DFT results

We ran r²SCAN+rVV10 on a TaN (10-10) (P-6m2)/tetragonal Sr2TiO4 (001) stack and found that its shortest interatomic distance across the interface is 2.82 Å and its potential step due to the interface dipole is 1.35 eV. We ran DFT (r2SCAN) on AgAu2 [Cmcm] and found that its DOS at EF is 0.25 per eV per atom. We ran r²SCAN+rVV10 on VSbSe3 [Pnma] and found that its mass-specific isochoric heat capacity at 298 K is 0.288 J/g·K. We ran HSE06 + spin-orbit coupling on electrons in orthorhombic Ca2Si [Pnma] and found that its thermopower at 300 K for a doping level of 1e+18 cm⁻³ is -366 μV/K, its thermopower at 300 K for a doping level of 1e+19 cm⁻³ is -181 μV/K, its thermopower at 300 K for a doping level of 1e+20 cm⁻³ is -88 μV/K and its thermopower at 300 K for a doping level of 1e+21 cm⁻³ is -33 μV/K. When La2FeNiO6 [R-3] is calculated with DFT-PBEsol, the cell volume per atom is 11 A^3/atom. We ran DFT (r2SCAN) on amorphous Hf58La27Al15 oxide (remark: a learned potential made the glass) and found that its εs is 19.182. When NaSr4Sb3O12 [P21/c] (temp. 300 K) is calculated with DFT (r2SCAN), the third-order anharmonic force in classically sampled thermal configurations as a percent of the harmonic force is 15, the four-phonon share of heat-carrying phonon scattering in per cent is 9 and the coherences' conductivity κC as a percentage of total lattice thermal conductivity is 25. When kotulskite (PdTe) [P63/mmc] (-0.75% uniaxial strain along [0001]) is calculated with DFT (r2SCAN), the length of lattice vector a is 4.194 Å, the length of lattice vector c is 5.693 Å, the theoretical density is 8.962 g/cm³, the average nearest-neighbor distance is 2.809 Å, the shortest Pd nearest-neighbour distance is 2.809 Å and the maximum first-shell Pd–neighbour separation r_max is 2.846 Å. Experimentally, unstrained PdTe (NiAs-type hexagonal, P63/mmc) has a = 4.152, c = 5.671 Å (powder X-ray diffraction). Experimentally, unstrained PdTe (kotulskite, nickeline type, P63/mmc) has a density of 9.18 g/cm³. We ran PET-MAD-S 1.6 (machine-learned potential) on K2HgSnSe4 [I-42m] (-3% biaxial strain parallel to (001)) and found that its cell volume per atom is 28 A^3/atom. Experimentally, unstrained K2HgSnSe4 (I-42m) has a volume of 28.27 Å³/atom (diffraction). When ZnIn2TeS3 [P2/m] is calculated with r²SCAN+rVV10 shifted to the HSE06 gap, the refractive index along the b axis at 589 nm is 2.82, the 589 nm refractive index along an indicatrix axis inclined at 39° to a is 2.83 and the refractive index (589 nm, 22° from c) is 2.87. When CaNi4As3 [P4/mmm] is calculated with DFT (r2SCAN), the 3d-projected electron count per Ni site in the occupied bands is 8.9, the Ni 3d-band center vs. EF (occupied states) is -2.06 eV, the 4s-projected electron count per As site in the occupied bands is 1.7, the As 4s-band center vs. EF (occupied states) is -12.32 eV, the 4p-projected electron count per As site in the occupied bands is 4.0 and the As 4p-band center vs. EF (occupied states) is -4.66 eV. We ran r²SCAN+rVV10 on LaRuSb3 [Pbcm] and found that its density of states at the Fermi level with spin-orbit coupling is 0.48 per eV per atom. We ran DFT (r2SCAN) on a (100)-oriented surface of half-Heusler ScPtBi (terminated by half a layer of Pt, with ScBi beneath) and found that its perpendicular relaxation of the outermost platinum atoms away from the slab's central plane is -0.48 Å. When ScAsS3Se [P1] is calculated with SevenNet-l3i5 (machine-learned potential), the lowest zone-centre optic mode frequency (negative when imaginary) is 45.18 1/cm. When elpasolite Cs2NaSmCl6 is calculated with PBEsol+SOC (remark: doubtful: so small a gap may close between the k-points), the computed band gap Eg is 0.1 eV. In experiments on Cs2NaSmCl6 (Fm-3m), the optical gap is 4.71 eV (nanostructure, UV-vis absorption). When TiCo4Cu [F-43m] is calculated with DFT (r2SCAN) (remark: metallic, and in good metals electrons carry most of the heat), the K/G is 2.75, the vl is 5.73 km s⁻¹, the transverse sound velocity is 2.83 km s⁻¹, the average elastic wave velocity vm is 3.18 km s⁻¹, the TD is 413 K and the κL,min is 1.2 W/(m·K). We ran DFT (r2SCAN) on LiSr3In2 [P-3m1] and found that its avg. Bader charge (Li) is 0.82 e, its avg. Bader charge (Sr) is 1.23 e and its avg. Bader charge (In) is -2.25 e. When a (101)-oriented surface of Ag5(PO4)Se [P4/nmm] (terminated by 2 O, with O beneath, from the bulk band edges) is calculated with hybrid DFT (HSE06), the surface electron affinity χ is 4.8 eV. When a random mixed crystal of Hf0.629Zr0.371S2 [P-3m1] is calculated with r²SCAN+rVV10, the average nearest-neighbor distance d(Hf–S) is 2.54 Å and the average nearest-neighbor distance d(Zr–S) is 2.56 Å. We ran r²SCAN+rVV10 shifted to the HSE06 gap on PbTe2 [Pa-3] and found that its direct absorption coefficient at 589 nm is 22 per μm and its photovoltaic efficiency limit of a 0.5 μm film from direct optical transitions is 13.0 %. We ran DFT (r2SCAN) on Li2MoO3(TeO3) [P21/c] and found that its hull distance is 10 meV atom⁻¹, its atomisation energy per atom is 4.74 eV per atom, its theoretical density is 4.53 g/cm³ and its formation energy with SOC is -1.927 eV per atom. Experimentally, it has a density of 4.548 g/cm³ (X-ray density, X-ray structure determination). When conduction electrons in NaAlP2O7 (sodium aluminium diphosphate) [P21/c] is calculated with HSE06 + spin-orbit coupling, the thermopower at 900 K for a doping level of 1e+18 cm⁻³ is -547 μV/K, the thermopower at 900 K for a doping level of 1e+19 cm⁻³ is -350 μV/K and the thermopower at 900 K for a doping level of 1e+20 cm⁻³ is -166 μV/K. We ran DFT (r2SCAN) on Hf (hafnium) [P63/mmc] and found that its elastic constant C11 is 184 GPa, its elastic constant C12 is 79.4 GPa, its elastic constant C13 is 56.1 GPa, its elastic constant C33 is 200 GPa and its elastic constant C44 is 49.6 GPa. When BaCuZn4 [C2/m] is calculated with DFT (r2SCAN), the Bader volume averaged over Ba sites is 29.7 Å³, the Bader volume averaged over Cu sites is 14.9 Å³ and the Bader volume averaged over Zn sites is 19.6 Å³. When Cu5Sc5O13 [P1] is calculated with DFT (r2SCAN), the net magnetic moment μ is 0.0 μB/atom. When Mn2TaSe6 [C2/m] is calculated with r²SCAN + spin-orbit coupling, the orbital moment μL of Ta for b-axis magnetisation is -0.025 Bohr magnetons. When cotunnite-type magnesium hydride is calculated with DFT (r2SCAN), the hull distance is 95 meV atom⁻¹, the atomisation energy per atom is 2.30 eV per atom and the theoretical density is 1.79 g/cm³. In experiments on MgH2 (P42/mnm), the cohesive energy is 658.3 kJ/mol (enthalpy of atomisation at 298 K) and the density is 1.45 g/cm³. We ran r²SCAN+rVV10 on amorphous 47.1Ta2O5-52.9BaO (mol%) (remark: a learned potential made the glass; this method failed its lab check; its conductivities tend to be low) and found that its Allen–Feldman κ at 100 K is 0.305 W/(m·K), its Allen–Feldman κ at 150 K is 0.383 W/(m·K), its Allen–Feldman κ at 200 K is 0.438 W/(m·K), its Allen–Feldman κ at 250 K is 0.478 W/(m·K), its Allen–Feldman κ at 400 K is 0.545 W/(m·K) and its Allen–Feldman κ at 500 K is 0.567 W/(m·K). When NbP (niobium phosphide) [I41md] is calculated with r²SCAN + spin-orbit coupling (remark: The undoped crystal's own electrons and holes change the coefficient by 10 μV/K or more up to 10²⁰ per cm³ at 300 K, up to 10²⁰ at 600 K and up to 10²¹ at 900 K, and the second set's often at heavier doping and lower temperature too. Those values, of which some even have their sign reversed, hang on the overlap, and on giving electrons and holes the same relaxation time. r2SCAN can close a real gap. HSE06 gives these bands no gap), the intrinsic thermopower at 300 K is -26 μV/K, the intrinsic thermopower at 600 K is -14 μV/K and the intrinsic thermopower at 900 K is -13 μV/K. We ran BEEF-vdW on Hf2AlC [C2/m] and found that its DOS within ~0.4 eV of EF is 0.321 states/eV per atom. When NiScAlO4 [Imma] is calculated with r²SCAN+U, the magnitude of the Sc quadrupole coupling constant is 8.41 MHz, the highest ν_NQR(Sc) is 1.68 MHz, the principal component of the electric field gradient at the aluminum site is -0.57 ×10²¹ V/m², the quadrupole asymmetry parameter for aluminum is 0.02, the magnitude of the Al quadrupole coupling constant is 2.01 MHz and the highest ν_NQR(Al) is 0.602 MHz. We ran DFT (r2SCAN) on MgCd3S3Se [Cm] and found that its formation enthalpy is -1.0 eV per atom.